When ErAsSe [Pnma] is calculated with DFT (r2SCAN), the bulk modulus K is 83 GPa.
When CsCl-type SrO (at 15 GPa) is calculated with r2SCANh, the atomic volume is 13 Å³/atom. In the lab, SrO (Fm-3m) at ambient pressure shows a volume of 14.99 Å³/atom (diffraction).
When ZnLa2O4 [I4/mmm] is calculated with hybrid DFT (HSE06), the softest optical mode frequency at q = 0 (negative if unstable) is 121.0 1/cm.
When GaMn3V2 [Cmmm] is calculated with DFT (r2SCAN), the V 3d contribution to N(EF) in states per eV per V atom is 0.32, the Mn 3d contribution to N(EF) in states per eV per Mn atom is 0.32, the Ga 4s contribution to N(EF) in states per eV per Ga atom is 0.049 and the Ga 4p contribution to N(EF) in states per eV per Ga atom is 0.24.
We ran r2SCAN with HSE06 band edges on C on P's site in Zn2Si2AsP3 [C2] (site 2b at 0 0.74 0.5) and found that its charge-state transition level (0/1−) referenced to the VBM is 0.04 eV and its charge-state transition level (0/1−) under the CBM is 1.86 eV.
We ran r2SCAN + spin-orbit coupling on Nb2C [P-3m1] (remark: The undoped crystal's own electrons and holes change the coefficient by 10 μV/K or more up to 10²¹ per cm³ at 300 K, up to 10²¹ at 600 K and up to 10²¹ at 900 K, and the second set's often at heavier doping and lower temperature too. Those values, of which some even have their sign reversed, hang on the overlap, and on giving electrons and holes the same relaxation time. r2SCAN can close a real gap. HSE06 gives these bands no gap) and found that its 300 K conductivity-to-relaxation-time ratio (undoped) is 180 ×10¹⁸ per Ω m s, its 600 K conductivity-to-relaxation-time ratio (undoped) is 190 ×10¹⁸ per Ω m s and its 900 K conductivity-to-relaxation-time ratio (undoped) is 210 ×10¹⁸ per Ω m s.
When Mg on Al's site in CuAu-ordered InAlAs2 [P-4m2] (in the growth that favours it most) is calculated with r2SCAN+rVV10 with HSE06 band edges, the defect formation energy of the 0 charge state for EF at the valence band edge is 0.95 eV and the defect formation energy of the -1 charge state for EF at the valence band edge is 0.99 eV.
When Al4Pt3Co [R3] is calculated with TM (remark: doubtful: it includes the strain energy of another functional's geometry), the ΔEf is -0.8 eV/atom.
When InAgSeS [Cc] is calculated with r2SCAN+rVV10, the selenium 4p band centre (filled states only, valence band top at zero) is -2.71 eV, the 3p orbital population per S atom (occupied states) is 4.8 and the sulfur 3p band centre (filled states only, valence band top at zero) is -3.16 eV.
When Ga2ZnSiAs4 [I-42m] is calculated with DFT (r2SCAN), the softest optical mode frequency at q = 0 (negative if unstable) is 82.00 1/cm.
When In3Ir2Mg3 [P-62m] is calculated with DFT (r2SCAN), the R at λ = 450 nm is 60 %, the R at λ = 550 nm is 65 %, the R at λ = 633 nm is 72 % and the R at λ = 650 nm is 73 %.
When Zn3Ag5La2 [Ibam] is calculated with DFT (r2SCAN), the electronic density of states at the Fermi level N(EF) is 0.51 per eV per atom.
When InGa2N2As [Imm2] is calculated with MACE-MPA-0 (machine-learned potential) (remark: doubtful: it relaxed to a cell whose proportions differ from the given one's by over 8%), the bulk modulus K is 82 GPa.
We ran DFT (r2SCAN) on Ni6MnNb [P4/mmm] and found that its L* (CIELAB colour) is 84, its CIE a* is -1, its b* value is -1 and its chroma in the CIE L*a*b* colour space is 2.
We ran DFT (r2SCAN) on melt-quenched amorphous Al0.47Si0.42Ta0.11O1.46N0.24 (remark: a learned potential made the glass) and found that its energy of formation per atom is -2.695 eV/atom.
When MnCN2 [R-3m] (temperature: 300) is calculated with DFT (r2SCAN), the four-phonon (4ph) share of scattering among the phonons responsible for heat transport at room temperature from the Peierls–Boltzmann equation in r2SCAN is 20.0 % and the thermal-conductivity-weighted median phonon mean free path at room temperature from r2SCAN BTE calculations is 14.9 nm.
We ran DFT (r2SCAN) on NiCo5Ti4 [P4/mmm] and found that its mean imaginary dielectric constant ε₂ due to interband transitions at wavelengths of 800 to 2500 nm is 29.
When NaPO3NH3 [P63] is calculated with DFT (r2SCAN), the in-plane (ab) hole effective mass is 14 m₀ and the hole effective mass along [001] is 23 m₀.
When Gd2GeO5 [C2/c] is calculated with DFT (r2SCAN), the Gd-projected mean phonon frequency is 135 1/cm, the Ge-projected mean phonon frequency is 305 1/cm and the O-projected mean phonon frequency is 425 1/cm.
We ran r2SCAN+D3(BJ) on In2AlGaSSe3 [Cm] (remark: doubtful) and found that its CBM effective mass is 0.18 m₀.
We ran DFT (r2SCAN) on Ti8C2N3 [C2/m] and found that its net magnetization is 0.0 μB per atom.
When Au2SnGe [R-3m] is calculated with DFT (r2SCAN), the plasma frequency ωp is 9.72 eV, the root mean square (RMS) electron velocity on the Fermi surface is 13.1 ×10⁵ m/s, the λ × ρ0 is 7.03 ×10⁻¹⁶ Ω m², the smallest principal plasma frequency is 9.66 eV, the max. plasma freq. is 9.74 eV and the resistivity × MFP along the best axis is 6.89 ×10⁻¹⁶ Ω m².
We ran r2SCAN+rVV10 on ZrSiO4(110) covered by MgAg(100) (remark: this method failed a lab check: work of separation) and found that its interfacial work of separation is 1.02 J/m².
We ran r2SCAN+U on URbF5 [P21/c] and found that its effective density of states in the valence band at room temperature is 1.2e+21 cm⁻³ and its energy separation to the next valence band of the same spin is 0.00 eV.
When Sn2Ta4GeC2 [P-6m2] is calculated with DFT (r2SCAN), the ΔEf is -0.4 eV/atom.
We ran DFT (r2SCAN) on AuAgBa2O4 [C2/m] and found that its softest optical mode frequency at q = 0 (negative if unstable) is 40.12 1/cm.
When a zinc–aluminum defect pair (Zn_In–Al_In) in cubic In2O3 is calculated with hybrid DFT (HSE06) (remark: the host may rearrange around Al_In–Zn_In(+1); the host may rearrange around Zn_In(+1)), the binding energy Eb (Fermi level at the host's own trapped hole's level, positive means attraction) is 0.04 eV.
We ran r2SCAN shifted to the HSE06 gap on PaNpO6 [I4/mmm] and found that its calculated onset energy in excess of the band gap Eg is 1.18 eV, its direct absorption onset at α = 10 μm⁻¹ is 4.17 eV, its direct contribution to the absorption coefficient at 589 nm is 0.00 per μm and its theoretical maximum power conversion efficiency of a 0.5 μm thick solar cell from direct absorption is 0.3 %.
When Cu(110) covered by PdTe(10-10) is calculated with r2SCAN+rVV10, the interfacial work of separation is 1.78 J/m², the shortest interatomic distance across the interface is 2.44 Å and the Φ(film) − Φ(substrate) is 0.434 eV.
We ran PBEsol+DMFT on neutral antisite magnesium on the gallium sublattice (Mg_Ga) (8-fold site) in Ga2FeRu4Mg [P4/mmm] (supercell of 32 atoms) (remark: not the ground state) and found that its largest long-lived d-shell local moment in the paramagnetic state is 2.296 μ_B and its maximum short-time (τ = 0) d-shell moment is 2.612 μ_B.
When Zr3Hf2 [C2/c] is calculated with DFT (r2SCAN), the width of the energy range where the principal components of Re ε differ in sign is 0.00 eV and the mean imaginary dielectric constant ε₂ due to interband transitions at wavelengths of 800 to 2500 nm is 40.
When a thin film exposing the (100) face of Ga2Ru2La2C (roughly 13 angstroms thick, using the ordered phase's crystallographic axes, outermost gallium atoms replaced by aluminum) is calculated with HSE12s+SOC, the N(E) within ~0.2 eV of EF is 0.485 states/eV per atom.